Calculated properties

| Crystal | Space group | System | Functional | Remark | Result | measured |
|---|---|---|---|---|---|---|
| BeS5Zn4 | No. 119 | sulfur on the zinc site (S_Zn), Wyckoff position 4e (0, 0, 0.41), at the chemical potential limit most favorable to the defect | r²SCAN with HSE06 band edges | - | energy of formation for net charge +2 with the electron chemical potential at the VBM 1.53 eV; energy of formation for net charge +1 with the electron chemical potential at the VBM 1.73 eV; energy of formation for net charge 0 with the electron chemical potential at the VBM 2.49 eV; energy of formation for net charge -1 with the electron chemical potential at the VBM 4.35 eV; energy of formation for net charge -2 with the electron chemical potential at the VBM 6.45 eV | - |
| ordered Hf1.5Zr1.5In | No. 47 | - | r2SCAN | - | shear modulus 60.1 GPa; Young's modulus E 151 GPa; Poisson ratio (ν) 0.26; ρ_calc 9.85 g cm⁻³; inverse volume compressibility 105 GPa; A^U 0.67 | - |
| wurtzite AlN | P63mc | C on N's site next to interstitial H | HSE06 | - | metastable trap level E_t − E_v (+3/+2) 0.21 eV; metastable trap depth E_c − E_t (+3/+2) 5.39 eV; metastable trap level E_t − E_v (-1/-2) 3.27 eV; metastable trap depth E_c − E_t (-1/-2) 2.33 eV | - |
| Y2(CN2)3 | R-3c | Mg on Y's site, in equilibrium with the phases into which the crystal would decompose | r²SCAN with HSE06 band edges | further charges may be stable | midgap formation energy 1.45 eV | - |
| Al(111) on KCl(110) (rock salt structure) | - | - | r²SCAN+rVV10 | this method failed a lab check: a work of adhesion's change between two substrates | ideal work of separation 0.290 J m-2; work of adhesion (limited to the metal's work of cohesion) 0.294 J m-2; Young–Dupré contact angle 136 ° | - |
| Al2CaO4 | No. 11 | - | r2SCAN | - | calcium phonon band centre 238 cm^-1; aluminum phonon band centre 440 cm^-1; oxygen phonon band centre 498 cm^-1 | - |
| cubic double perovskite CrO6ReSr2 | - | - | r²SCAN+U | - | mean atoms-in-molecules (AIM) charge on Sr 1.63 e; mean atoms-in-molecules (AIM) charge on Cr 1.90 e; mean atoms-in-molecules (AIM) charge on Re 2.53 e; mean atoms-in-molecules (AIM) charge on O -1.28 e | - |
| Ca6GeSi2 | No. 71 | - | r2SCAN | - | number of 4s electrons per germanium atom in filled states 1.8; occupied Ge 4s band center relative to the Fermi level -7.97 eV; number of 4p electrons per germanium atom in filled states 4.1; occupied Ge 4p band center relative to the Fermi level -1.72 eV; number of 3p electrons per silicon atom in filled states 4.1; occupied Si 3p band center relative to the Fermi level -1.94 eV | - |
| As4Li6LuY | No. 12 | +1% equibiaxial strain in (100) | HSE06 | - | lowest q = 0 optical phonon frequency ν_opt (minus sign if imaginary) 83.72 cm^-1 | - |
| MgO | - | vacancy–hydrogen defect pair (V_O–H_i) | HSE06 | the atom fills the vacancy | total magnetization for charge state q = +1 0 μ_B | - |
| CaCo2SbSi | No. 107 | +2.4% equibiaxial strain in (001) | HSE06 | - | mean density of states in a window of roughly ±0.2 eV centred on E_F 0.234 states/eV per atom; E_strain 12.38 meV per atom; average in-plane stress (tensile positive) 4.777 GPa | - |
| MgNi2Sn | No. 194 | - | r2SCAN | - | ε_2^inter(0.5 eV) 31; ε_2^inter(0.75 eV) 13; ε_2^inter(1 eV) 14; ε_2^inter(1.25 eV) 13; ε_2^inter(1.5 eV) 11; ε_2^inter(2 eV) 8.3 | - |
| PtVO4 | I41md | - | HSE06 | - | largest site-resolved magnetic moment 0.83 μ_B; saturation magnetization 0.00 T; ferromagnetic stabilization energy relative to the lowest competing magnetic order -3 meV per magnetic atom | - |
| BiGaTe | No. 6 | - | r²SCAN+rVV10 shifted to the HSE06 gap | - | calculated onset–gap separation (E_onset − E_gap) 0.34 eV; photon energy hν at the 10 per micron onset of direct absorption 2.13 eV; direct-transition absorption coefficient α(589 nm) 9.3 per μm; limiting efficiency of a 0.5-micrometre-thick solar cell based on the direct absorption spectrum 23.8 % | - |
| Ni3Bi2Se2 | C2/m | - | r2SCAN | - | volume 19.5 Å3/atom | volume = 19.37 Å³/atom (diffraction) |
| AsHSr | No. 11 | silicon replacing arsenic (Si_As), 1 of 16 replaced | r2SCAN | - | ΔE_sub 2.43 eV | - |
| ordered InAs0.25P0.75 | No. 38 | electrons in the conduction band | HSE06 + spin-orbit coupling | - | thermopower at 600 K for a doping level of 1e+18 cm⁻³ -257 μV/K; thermopower at 600 K for a doping level of 1e+19 cm⁻³ -101 μV/K | - |
| V4Ru3Ir | Pmmm | - | r²SCAN + spin-orbit coupling | - | MCA constant 0.36 MJ/m³; magnetocrystalline energy 0.061 meV per magnetic atom; anisotropy field B_a 1.9 T; κ (magnetic hardness) 1.44; theoretical limit of the magnetic energy product (BH)_max 43 kJ/m³; spin magnetization 0.47 T | - |
| Cu2O | No. 224 | chlorine–zinc defect pair (Cl_O–Zn_Cu) | r2SCAN | the host may rearrange around Cl_O–Zn_Cu(-2); the host may rearrange around Cl_O(-1) | binding energy of the complex ((Cl_O-Zn_Cu)[-2] formed from Cl_O[-1] + Zn_Cu[-1], energy cost of separating the pair) 0.66 eV | - |
| C9H15BN8 | No. 2 | - | r²SCAN+rVV10 shifted to the HSE06 gap | - | refractive index n at 17° from [100] (λ = 589 nm) 1.58; refractive index at 589 nm in a direction 24° from the b axis 1.70; refractive index at 589 nm at 23° to the c axis 1.76 | - |
| Fe3O8 | No. 148 | - | r²SCAN+U | - | net magnetic moment μ 0.00 Bohr magnetons per atom | - |
| InNi3Sn2 | No. 191 | - | r2SCAN | - | B_0 125 GPa | - |
| InO4W | No. 164 | - | r2SCAN | - | formation energy per atom -2.01 eV/atom | - |
| C6H10O6 | C2 | - | r²SCAN+rVV10 | - | second-order elastic constant C11 102 GPa; second-order elastic constant C12 6.1 GPa; second-order elastic constant C13 0.8 GPa; second-order elastic constant C22 22.0 GPa; second-order elastic constant C23 12.2 GPa; second-order elastic constant C33 24.9 GPa | - |
| Ni7S16 | No. 148 | double counting: fixed, kelvin: 600 | PBEsol+DMFT at 600 K with a fixed double counting, paramagnetic | - | DMFT gap in the paramagnetic phase 0.0 eV; DMFT quasiparticle mass enhancement m*/m_b 1.80; Sommerfeld coefficient γ per formula unit from DMFT 70.3 mJ/(mol K²); largest long-lived local moment along one axis in paramagnetic DMFT 0.50 μ_B; largest DMFT instantaneous local moment m_inst along the spin quantisation axis 1.15 μ_B | - |
| CoPtSi | No. 216 | - | HSE06 | - | C44 65.27 GPa; Voigt-Reuss-Hill Poisson ratio ν_VRH 0.327; aggregate compressional wave velocity V_P 5.417 km s⁻¹; shear sound speed (polycrystalline) 2.745 km s⁻¹; Debye characteristic temperature from elastic data 385.2 K | - |
| Ca2Co3P | No. 166 | - | r2SCAN | - | calculated E_g 0.00 eV | - |
| CuTi2As3 | P-4m2 | - | r²SCAN+SOC | - | formation energy per atom -0.62 eV/atom | - |
| Cl2HU | No. 194 | - | r²SCAN+rVV10 | - | minimum U–H interatomic distance 2.26 Å; minimum U–Cl interatomic distance 2.88 Å | - |
| N-Nb2O5 | - | - | DD-r²SCANH with spin-orbit coupling | - | smallest vertical gap relative to the band gap E_g, both from DD-r2SCANH 0.46 eV | - |
| CuMnGaO4 | P4122 | - | HSE06 | - | size of the largest magnetic moment inside any manganese atomic sphere 3.02 μ_B; size of the largest magnetic moment inside any copper atomic sphere 0.21 μ_B | - |
| cryolite-type Cl6Na3Y | - | - | r²SCAN+rVV10 | - | second-order elastic constant C11 34.6 GPa; second-order elastic constant C12 19.4 GPa; second-order elastic constant C13 14.4 GPa; second-order elastic constant C22 53.0 GPa; second-order elastic constant C23 16.3 GPa; second-order elastic constant C33 40.9 GPa | - |